Compound & Symmetry & System & Method & Result & observed \\
\hline
YSc$_2$GaN$_4$ & Cmmm & (001) biaxial strain, ε = -2.4% & PBEsol & lowest ω$_{opt}$(Γ) (< 0 if imaginary) 115.8 cm-1 & - \\
rhombohedral barium bismuth oxide & - & [0001] axis strained uniaxially by +1.6% & PBEsol & lowest ω$_{opt}$(Γ) (< 0 if imaginary) -51.66 cm-1 & - \\
Al$_4$N$_2$PAs & R3m & - & r2SCAN & lowest ω$_{opt}$(Γ) (< 0 if imaginary) 77.50 cm-1 & - \\
Au3Ag & Pmm2 & - & HSE06 & lowest ω$_{opt}$(Γ) (< 0 if imaginary) 46.34 cm-1 & - \\
3R-copper(I) aluminate & - & - & PBEsol & lowest ω$_{opt}$(Γ) (< 0 if imaginary) 154.2 cm-1; relative permittivity ε$_r$ (electronic contribution, averaged over directions) 5.738; zero-frequency electronic refractive index (directional average) 2.395; Δn (n$_e$ − n$_o$) -0.361 & electronic permittivity = 3.6 (single crystal, along c, refractive index from interference fringes) \\
Hf2MoN3 & Immm & - & PET-OMAD-S (machine-learned potential) & lowest ω$_{opt}$(Γ) (< 0 if imaginary) -84.61 cm-1 & - \\
tungsten monohydride & P6$_3$/mmc & (0001) biaxial strain, ε = -1.5% & HISS+SOC & lowest ω$_{opt}$(Γ) (< 0 if imaginary) 159.2 cm-1 & - \\
ordered Sc$_2$Hf$_{0.5}$Ti$_{0.5}$In$_3$ & I4/mmm & (001) biaxial strain, ε = +2.25% & PET-OMat-S (machine-learned potential) & lowest ω$_{opt}$(Γ) (< 0 if imaginary) 62.58 cm-1 & - \\
Ti & P6/mmm & -1.2% uniaxial strain along [1-100] & SG4 & lowest ω$_{opt}$(Γ) (< 0 if imaginary) 137.6 cm-1 & - \\
TiIrCoAl & F$\bar{4}$3m & - & HSE06 & lowest ω$_{opt}$(Γ) (< 0 if imaginary) 190.3 cm-1 & - \\
MnCo$_2$In$_3$ & Cmmm & - & PBEsol & lowest ω$_{opt}$(Γ) (< 0 if imaginary) 71.43 cm-1 & - \\
C6H6N2O2 & Pna21 & at 2 GPa & HSE06+D3 & lowest ω$_{opt}$(Γ) (< 0 if imaginary) 38.21 cm-1 & - \\
SC16 aluminium arsenide & - & - & PET-MAD-S 1.6+D3(BJ) (machine-learned potential) & lowest ω$_{opt}$(Γ) (< 0 if imaginary) 95.16 cm-1 & - \\
MoPt2-type WPt$_2$ & - & [100] axis strained uniaxially by -0.75% & PBEsol & lowest ω$_{opt}$(Γ) (< 0 if imaginary) 111.7 cm-1 & - \\
Cs$_4$Sn$_3$PbSb$_4$ & P3m1 & - & HSE06 & lowest ω$_{opt}$(Γ) (< 0 if imaginary) 33.74 cm-1 & - \\
Ti$_4$TaV$_3$Mn$_2$ & Amm2 & - & r2SCAN & lowest ω$_{opt}$(Γ) (< 0 if imaginary) 84.72 cm-1 & - \\